Calculated properties

According to r2SCAN, Zr2NiPdSn2 (space group P-4m2) has a formation energy per atom of -0.8 eV/atom.
According to r2SCAN, SrMgRhZn (space group R3m) has a formation energy per atom of -0.3 eV/atom.
According to r2SCAN, Ag2MgGeSe2Te2 (space group P1) (remark: doubtful: it includes the strain energy of another functional's geometry) has a formation energy per atom of -0.3 eV/atom.
According to r2SCAN, Sc4Pd15Bi (space group P4/mmm) has a formation energy per atom of -0.7 eV/atom.
At the r2SCAN level, YZr4Rh5 (space group P4/mmm) shows a formation energy per atom of -0.8 eV/atom.
At the PET-OMat-S (machine-learned potential) level, Ca8Pd (space group Fm-3m) shows a formation energy per atom of -0.2 eV/atom.
At the r²SCAN+rVV10 level, La6Bi2SbTe3 (space group C2/m) shows a formation energy per atom of -1.6 eV/atom.
According to r2SCAN, MgBe2Te3 (space group Cc) has a formation energy per atom of -0.6 eV/atom.
According to r2SCAN, NaEuCr2O8 (space group I-4) has a formation energy per atom of -2.2 eV/atom.
According to r2SCAN, Ni7B3 (space group P63mc) has a formation energy per atom of -0.3 eV/atom.
According to vdW-DF2, MoZr2TiN4 (space group Pmm2) (remark: doubtful: it includes the strain energy of another functional's geometry) has a formation energy per atom of -1.4 eV/atom.
According to r2SCAN, SrMgAu2 (space group R-3m) has a formation energy per atom of -0.7 eV/atom.
According to r²SCAN+rVV10, C8H8O2Se (space group P-1) has a formation energy per atom of -0.2 eV/atom.
At the r²SCAN+D3(BJ) level, C2H6IP (space group Pbca) shows a formation energy per atom of -0.2 eV/atom.
At the PBEsol level, Sc3RuCoGa4 (space group P-6) shows a formation energy per atom of -0.6 eV/atom.
According to r2SCAN, ordered ScSb0.5As0.5 (space group P63/mmc) has a formation energy per atom of -1.3 eV/atom.
At the r²SCAN+rVV10 level, InBi5 (space group Cmmm) shows a formation energy per atom of 0.1 eV/atom.
At the r2SCAN level, Cu5Sc3In2O10 (space group C2221) shows a formation energy per atom of -2.1 eV/atom.
At the r2SCAN level, Al2TaN3O (space group Immm) shows a formation energy per atom of -0.6 eV/atom.
At the PBEsol level, Ba2CaTaSe6 (space group C2/m) shows a formation energy per atom of -1.4 eV/atom.
At the revTPSS level, B4CO4 (space group I-4) (remark: doubtful: it includes the strain energy of another functional's geometry) shows a formation energy per atom of -1.7 eV/atom.
According to PBEsol, TaGeSi (space group Cmmm) has a formation energy per atom of -0.4 eV/atom.
According to PBEsol, ordered PtSe0.75S0.25 (space group I-42m) has a formation energy per atom of -0.3 eV/atom.
At the BLYP level, LaPO4 (space group P21/c) shows a formation energy per atom of -3.1 eV/atom. When it is measured, the formation enthalpy is -3.445 eV/atom (powder, 298 K, oxide melt solution calorimetry).